Simulation summary

Compound  Symmetry  System  Functional  Remark  Result  experimental value
KAgZrSe3  Cmcm  -  r2SCAN+rVV10  -  ΔH_f -1.23 eV atom⁻¹  -
SnGeSiO6  P312  -  r²SCAN  signs depend on the cell's orientation  frequency-doubling coefficient d22 0.39 pm/V  -
Lu2S2Se  Immm  -  r²SCAN  -  static relative permittivity 13.7  -
zirconium digermanide (ZrGe2)  P6222  -  r2SCAN+SOC  -  ΔH_f -0.51 eV atom⁻¹  -
Si3PH9  P21/c  -  r2SCAN+rVV10  -  V/N 13.6 Å3/atom  -
tungsten trioxide (WO3)  P4/nmm  -  HSE06  -  V/N 13.9 Å3/atom  volume = 13.83 Å³/atom (diffraction)
CuAg2AsO4  P1  p-type carriers  r2SCAN with spin–orbit coupling  The undoped crystal's own electrons and holes change the coefficient by 10 μV/K or more up to 10¹⁸ per cm³ at 300 K, up to 10²⁰ at 600 K and up to 10²¹ at 900 K, and the second set's often at heavier doping and lower temperature too. Those values, of which some even have their sign reversed, hang on the gap, and on giving electrons and holes the same relaxation time. r2SCAN usually makes a gap too narrow. HSE06 gives these bands a gap of 1.07 eV  S at carrier concentration 1e+18 cm⁻³ and T = 300 K 396 μV K⁻¹; S at carrier concentration 1e+19 cm⁻³ and T = 300 K 485 μV K⁻¹; S at carrier concentration 1e+20 cm⁻³ and T = 300 K 295 μV K⁻¹; S at carrier concentration 1e+21 cm⁻³ and T = 300 K 122 μV K⁻¹  -
Cu2AgPS4  I-42m  Ag antisite on the Cu site (AgCu), in the growth regime where the defect forms most readily  r2SCAN with HSE06 band edges  -  defect formation energy with E_F halfway between the VBM and CBM 0.17 eV  -
Y6PS5  C2/m  -  r²SCAN  -  electronic DOS at the Fermi energy 0.39 per eV per atom  -
AuLaSrSe3  Pnma  -  r2SCAN+rVV10  -  centroid of the occupied Se 4p PDOS (E_VBM = 0) -2.33 eV  -
TaW  Cmme  -  LDA  -  density of states N(E) averaged over approximately E_F ± 0.2 eV 0.649 states/eV per atom; mean Fermi speed 6.208 10⁵ m/s  -
AlGa3N2Sb2  Cm  -  r²SCAN  -  density 5.234 g/cc; average nearest-neighbour interatomic distance 2.075 Å; unit-cell parameter a 16.00 Å; b-axis lattice constant 3.117 Å; cell parameter along the c axis 6.640 Å; conventional unit cell angle β 103.5 degrees  -
gallium arsenide/Cd0.5625Zn0.4375S heterojunction grown on GaAs(110)  -  -  HSE06 with spin–orbit coupling  this method failed a lab check: barrier for electrons  conduction band offset ΔE_c (positive if lower in GaAs) -0.326 eV  -
Zr3PdPt2Zn2Al  Amm2  -  r²SCAN  -  V_zz(Pd) 5.10 ×10²¹ V/m²; EFG asymmetry (Pd) 0.79; Pd quadrupolar coupling constant C_Q (absolute value) 81.4 MHz; highest zero-field quadrupole resonance frequency of the Pd nuclei 22.3 MHz; V_zz(Zn) 1.80 ×10²¹ V/m²; EFG asymmetry (Zn) 0.82  -
Ga3Zn9Mo2  P-3m1  -  r²SCAN  -  ⟨ε_2^inter⟩ (800–2500 nm) 12  -
VZnO3 (0 1 0)  Cmcm  10.2 Å thick film  r2SCAN+rVV10  -  largest on-site spin moment 0.787 Bohr magnetons  -